Co2Ag2Cu3 in R3m, 6 GPa; PBEsol+DMFT; Sommerfeld coefficient γ: 78.19 mJ/(mol K²)
TiWMo4Cr2C8 in Fmm2; PBEsol+DMFT; Sommerfeld coefficient γ: 18.35 mJ/(mol K²)
SrCuO4 in P-1, (001) surface, 18.4 Å film; PBEsol+DMFT; Sommerfeld coefficient γ: 3.942 mJ/(mol K²)
TiPd2 in I4/mmm, 20 GPa; PBEsol+DMFT; Sommerfeld coefficient γ: 4.587 mJ/(mol K²)
NdTiGe in P4/nmm; PBEsol+DMFT; Sommerfeld coefficient γ: 13.398 mJ/(mol K²)
A15 Mo3Si in Pm-3n; PBEsol+DMFT; Sommerfeld coefficient γ: 4.972 mJ/(mol K²)
CoPdAs in P4/nmm, on the lattice of CoCuAs; PBEsol+DMFT; Sommerfeld coefficient γ: 2.157 mJ/(mol K²)
NiAg2In in I4/mmm, keeping the AuAg2In lattice; PBEsol+DMFT; Sommerfeld coefficient γ: 8.692 mJ/(mol K²)
ScRuCoP2 in I-4m2, (100) slab, 3.8-Å-thick slab; PBEsol+DMFT; Sommerfeld coefficient γ: 7.850 mJ/(mol K²)
Sr2Ni3 in P-3m1; PBEsol+DMFT; Sommerfeld coefficient γ: 15.325 mJ/(mol K²)
RuNiPt4 in Amm2; PBEsol+DMFT; Sommerfeld coefficient γ: 31.554 mJ/(mol K²)
Mn3B4 in Immm, at 8 GPa; PBEsol+DMFT; Sommerfeld coefficient γ: 86.45 mJ/(mol K²)
Pd5S5O3 in Cm; PBEsol+DMFT; Sommerfeld coefficient γ: 20.63 mJ/(mol K²)
ThCr2Si2-type HoFe2Si2; PBEsol+DMFT; Sommerfeld coefficient γ: 14.840 mJ/(mol K²)
PdPtSi in P4/nmm; PBEsol+DMFT; Sommerfeld coefficient γ: 1.173 mJ/(mol K²)
MgNbPt2 in P4/mmm; PBEsol+DMFT; Sommerfeld coefficient γ: 3.496 mJ/(mol K²)
NbW5Mo2 in I4/mmm; PBEsol+DMFT; Sommerfeld coefficient γ: 8.896 mJ/(mol K²)
L12 Ni3Sn; PBEsol+DMFT; Sommerfeld coefficient γ: 9.136 mJ/(mol K²); vs expt.: Ni3Sn (P63/mmc): Sommerfeld coefficient 9 mJ/(mol K²) (from the heat capacity, on a polycrystal)
Cr2HgN in Pmmn, keeping the Cr2AuN lattice; PBEsol+DMFT; Sommerfeld coefficient γ: 11.244 mJ/(mol K²)
TiTa4 in R-3m, -1.2% equibiaxial strain in (0001); PBEsol+DMFT; Sommerfeld coefficient γ: 19.730 mJ/(mol K²)
Mg2Ni4AsP3 in Amm2; PBEsol+DMFT; Sommerfeld coefficient γ: 11.23 mJ/(mol K²)
Ti2CuPd5 in I4/mmm; PBEsol+DMFT; Sommerfeld coefficient γ: 37.760 mJ/(mol K²)
CoNiCuSn2 in P3m1; PBEsol+DMFT; Sommerfeld coefficient γ: 8.525 mJ/(mol K²)
Ba3CaRu2Se9 in P-3m1; PBEsol+DMFT; Sommerfeld coefficient γ: 32.25 mJ/(mol K²)
TiAlO3 in R-3; PBEsol+DMFT; Sommerfeld coefficient γ: 22.935 mJ/(mol K²)
HfTi2AlC4 in Pmmm; PBEsol+DMFT; Sommerfeld coefficient γ: 6.696 mJ/(mol K²)
Ti2Pd2Sn in R-3m, (10-11) slab, 7.4-Å-thick slab; PBEsol+DMFT; Sommerfeld coefficient γ: 29.740 mJ/(mol K²)
Ta2WVTe8 in P3m1, -1.6% equibiaxial strain in (0001); PBEsol+DMFT; Sommerfeld coefficient γ: 37.46 mJ/(mol K²)
OsCoSn4 in I422; PBEsol+DMFT; Sommerfeld coefficient γ: 9.294 mJ/(mol K²)
CoPtGe8 in C222; PBEsol+DMFT; Sommerfeld coefficient γ: 6.84 mJ/(mol K²)
V2SSe3 in Pmm2; PBEsol+DMFT; Sommerfeld coefficient γ: 30.282 mJ/(mol K²)
Hf3Ti5C4S2O2 in Pm; PBEsol+DMFT; Sommerfeld coefficient γ: 11.06 mJ/(mol K²)